Calculated properties

crystal & symmetry & case & experiment & functional & volume [A^3/atom] \\
\hline
In2GaC & P21/c, no. 14 & - & - & r²SCAN & 21.6 \\
NiInAlBr6 & P-1 & - & - & r2SCAN+U & 33.3 \\
zinc molybdate (ZnMoO4) & P21/c, no. 14 & - & ZnMoO4 (P-1): volume = 14.27 Å³/atom (diffraction) & r²SCAN & 26.1 \\
TlGaSe2 & I4/mcm & - & volume = 26.01 Å³/atom (diffraction) & GGA-PBEsol & 25.2 \\
AuAg6 & R-3m, no. 166 & under an applied pressure of 2.5 GPa & - & EAM (force field) & 17.1 \\
silicon-III & - & +0.5% (111) biaxial strain & unstrained Si (Ia-3): volume = 18.26 Å³/atom (diffraction) & vdW-DF2 & 20.5 \\
RhPt & R-3m & - & - & GGA-PBEsol & 14.3 \\
Co2Pt5Ni3Si5 & R3m, no. 160 & - & - & PET-OMat-S (machine-learned potential) & 14.6 \\
ZnCo2Se4 & C2/m & - & - & r2SCAN+rVV10 & 17.7 \\
Sr2La6Cu3TiO16 & Cmmm, no. 65 & - & - & r2SCAN+U & 13.6 \\
EuCoO3 perovskite & - & - & - & r2SCAN+U & 10.6 \\
LaPdGe2Sn & I4mm, no. 107 & - & - & PET-OMat-S (machine-learned potential) & 22.5 \\
Co2BPSe6 & P-1, no. 2 & - & - & r2SCAN+rVV10 & 18.9 \\
Lu2Pb2O7 & Fd-3m, no. 227 & under an applied pressure of 4 GPa & - & GGA-PBEsol & 13.1 \\
MnFePt2Ni4 & Pmm2, no. 25 & - & - & PET-OMat-S (machine-learned potential) & 12.5 \\
Hf2MoAl & Fm-3m & - & - & r²SCAN & 18.5 \\
InB4NP4 & R3m, no. 160 & - & - & HSE & 12.6 \\
ordered In0.5Al0.25Ga0.25P0.75As0.25 & Cm, no. 8 & +1% (010) biaxial strain & - & GFN1-xTB (tight binding) & 24.2 \\
NaAg2F3 & Pmmn, no. 59 & - & - & r²SCAN & 13.7 \\
Ba2Pd6BiP & Pmmn, no. 59 & - & - & r²SCAN & 22.6 \\
TiCrNiAl & F-43m, no. 216 & uniaxial [001] strain of +2.4% & - & AM05 & 12.8 \\
ordered Mg0.5Cd0.25Zn0.25S & Pmn21, no. 31 & - & - & r2SCAN+rVV10 & 22.3 \\
CoPt2 & I4/mmm, no. 139 & - & - & r²SCAN & 14.0 \\
Cd6ZnS3Te4 & R3m, no. 160 & - & - & PET-MAD-S 1.6 (machine-learned potential) & 29.8 \\
MgGa3 & P4/mmm & - & - & r²SCAN & 17.7 \\
indium(III) chloride (InCl3) & C2/m, no. 12 & - & - & optB88-vdW & 26.7 \\
ordered Mg0.5Zn0.5S & I-42d, no. 122 & - & - & GGA-PBEsol & 20.8 \\
Ba2CeMoO6 & I4/m, no. 87 & - & - & r2SCAN+U & 15.4 \\
BaTm2ZnO5 & Pnma, no. 62 & - & volume = 13.57 Å³/atom (diffraction) & GGA-PBE & 13.7 \\
AgSnSb2Te4 & P2/m, no. 10 & - & - & r2SCAN+rVV10 & 29.4 \\
PtAu2AgIn2 & R3m, no. 160 & under an applied pressure of 3 GPa & - & HSE & 20.8 \\
Y2MnAlC & P4/mmm, no. 123 & - & - & r²SCAN & 19.4 \\